DFT results

β-BaZn2As2 (I4/mmm), Te substituting for As, 1 in 10 | vdW-DF (remark: doubtful) | D(E) averaged from about 0.4 eV below to about 0.4 eV above E_F 0.114 states/eV per atom
Al1 Ba1 Ge1 H1 (P3m1) | r2SCAN | formation energy per atom -0.6 eV per atom
K3W2Co4As6 (I-4m2), (001) surface | r2SCAN | γ_surf 0.4 J m-2
CuAu-ordered InGaSb₂, (001) in-plane biaxial strain of +1% | PBE+D3(BJ) | frequency of the lowest Γ-point optical mode (negative values denote imaginary frequencies) 39.26 cm^-1
lanthanum nickel antimonide (LaNiSb₂) (P4/nmm) | r2SCAN+rVV10 | net magnetic moment μ 0.0 μB per atom
I2 La2 Te1 (P3̄m1) | r2SCAN+rVV10 | D_calc 5.66 g/cm³ | atomization energy per atom 4.51 eV per atom | density of states at the Fermi energy 0.544 per eV per atom
lanthanum aluminum germanide (LaAlGe) (I4₁md), neutral Ge-on-Al antisite (GeAl), 30 atoms per supercell | r2SCAN | D(E) averaged from about 0.4 eV below to about 0.4 eV above E_F 0.318 states/eV per atom
rutile SnO₂, at p = 3 GPa | PBEsol | elastic constant C13 155.8 GPa | elastic constant C33 420.3 GPa | elastic constant C44 91.39 GPa | Hill-averaged Poisson ratio 0.313; vs expt.: SnO2 (P42/mnm) at ambient pressure: C13 = 155.5 GPa (single crystal), Poisson's ratio = 0.291 (polycrystal, 293 K); SnO2 (cassiterite (rutile structure), P42/mnm) at ambient pressure: C33 = 449.6 GPa (298 K), C44 = 103.1 GPa (298 K)